[PBEsol] MgZn2O3 (space group I4/mmm): length of lattice vector a = 3.012 Å, c lattice constant = 12.74 Å, theoretical density = 5.836 g/cm3, average nearest-neighbor distance ⟨dNN⟩ = 2.119 Å
[r²SCAN] BiLi11O8 (space group P-3m1): ΔEf = -1.84 eV per atom
[r2SCAN+rVV10] HgN2O6 (space group P21/c): theoretical density = 4.91 g/cm3, energy of cohesion = 3.40 eV per atom; vs measured: HgN2O6 (phase not stated): density 4.3 g/cm³ (298 K)
[r²SCAN] PtMnF6 (space group C2/m): theoretical density = 2.97 g/cm3, ΔE vs. competing phases = 97 meV per atom, energy of cohesion = 3.78 eV per atom; vs measured: PtMnF6 (LiSbF6 type, R-3): density 5.64 g/cm³ (powder)
[r²SCAN] Ru4Nb5Zr (space group P2/m), non-spin-polarized: theoretical density = 9.70 g/cm3, energy of cohesion = 6.65 eV per atom, Fermi-level density of states = 0.494 per eV per atom
[r²SCAN] AcTlSe2 (space group P63/mmc): theoretical density = 7.05 g/cm3, ΔE vs. competing phases = 12 meV per atom, energy of cohesion = 4.32 eV per atom
[r²SCAN] KYS2 (space group R-3m): calculated lowest direct bandgap = 3.45 eV
[PBE] SrCu3O4 (space group Pm-3n), no spin: ΔEf = -1.09 eV per atom
[r2SCAN+rVV10] stannous iodide (space group I41/amd): net magnetization = 0.00 Bohr magnetons per atom
[PBEsol] FeRe2CSn (space group P4/mmm) (remark: not the ground state): net magnetization = 0.25 Bohr magnetons per atom
[MACE-MPA-0 (machine-learned potential)] CaNiCl3 (space group Pm-3m): cell volume per atom = 21.0 A^3/atom
[r²SCAN] CsCd2As2H (space group I4mm): theoretical density = 5.37 g/cm3
[r²SCAN] Sr2Li2H5Cl (space group P4mm): theoretical density = 2.63 g/cm3, ΔE vs. competing phases = 85 meV per atom, energy of cohesion = 2.83 eV per atom
[PBE] zinc-blende Sn0.5Ge0.5: cell volume per atom = 29.9 A^3/atom
[HSE06] trirubidium heptaphosphide (space group P41): calculated lowest direct bandgap = 3.14 eV, theoretical density = 2.44 g/cm3, ΔE vs. competing phases = -45 meV per atom
[r2SCAN] Cu2O, doped with 10^17.5 cm⁻³ Na, grown at 450 °C with anion share 1: acceptor binding energy = 0.145 eV
[PBE] AuCuCr2 (space group P4/mmm): theoretical density = 10.56 g/cm3, energy of cohesion = 3.60 eV per atom, Fermi-level density of states = 0.18 per eV per atom
[r²SCAN] SnAuY (space group P63mc): theoretical density = 9.51 g/cm3, ΔE vs. competing phases = 51 meV per atom, energy of cohesion = 4.51 eV per atom, Fermi-level density of states = 0.119 per eV per atom
[HSE06] Li3TaO4 (space group P2/c): calculated band gap = 6.17 eV; vs measured: Li3TaO4 (alloy, Fm-3m): band gap 4.65 eV
[r²SCAN] FeAg2O3 (space group C2): theoretical density = 6.93 g/cm3, ΔE vs. competing phases = 42 meV per atom, energy of cohesion = 3.91 eV per atom
[HSE06] strontium zincate (space group P4/mmm): calculated lowest direct bandgap = 1.03 eV, theoretical density = 5.55 g/cm3, ΔE vs. competing phases = 176 meV per atom; vs measured: SrZnO2 (Pnma): band gap 3.95 eV (nanostructure, optical absorption edge)
[r2SCAN+rVV10] NiLi2Cs2O4 (space group P-1): maximum local magnetic moment = 1.96 Bohr magnetons, μ_0M_s = 0.00 T, energy by which FM order is favored over the best competing order = -16 meV per magnetic atom
[PBEsol, harmonic] PtGeSe (space group Pca21), element: Ge: single-axis r.m.s. vibration amplitude of germanium at 298 K calculated with the PBEsol functional = 0.067 Å
[PBEsol] Tl2MgCa (space group Fm-3m), wavelength: 555, thickness: 10: smallest principal value of ħω_p = 5.14 eV, middle principal plasma frequency normalised by the highest = 1, R(555 nm) = 76 %, Q_LSP (−ε′/ε″) at 555 nm = 1.89, CIE 1976 lightness (L*) = 88, a* = 4